First-principles data

compound, space group, case, functional, result, lab value
K2ZnSe2, "Ibam, #72", -, GGA-PBEsol, lowest ω_opt(Γ) (< 0 if imaginary) 63.27 1/cm, -
CaAgP, "F-43m, #216", -, r²SCAN, DOS effective mass m_d* of the conduction band 0.14 mₑ; effective conduction band density of states (300 K) 1.3e+18 per cm³; energy difference between the first and second conduction bands 3.49 eV; valence-band hole effective mass 0.90 mₑ; hole DOS mass m_dh 2.8 mₑ; effective density of states in the valence band at 300 K 1.2e+20 per cm³, -
Sr3Cu2Sc2O5S2, "I4/mmm, #139", at the r2SCAN geometry, DD-r²SCANH with spin-orbit coupling, calculated E_g 3.74 eV, "band gap 3.11 eV (powder, diffuse reflectance)"
VBSe3, R-3, -, r²SCAN+rVV10, maximum phonon frequency 787 1/cm; average phonon frequency 246 1/cm; Debye temperature from the first moment of the phonon density of states 472 K; largest phonon DOS gap 187 1/cm; vibrational zero-point energy 45.7 meV atom⁻¹; specific heat at constant volume at 298 K 0.361 J g⁻¹ K⁻¹, -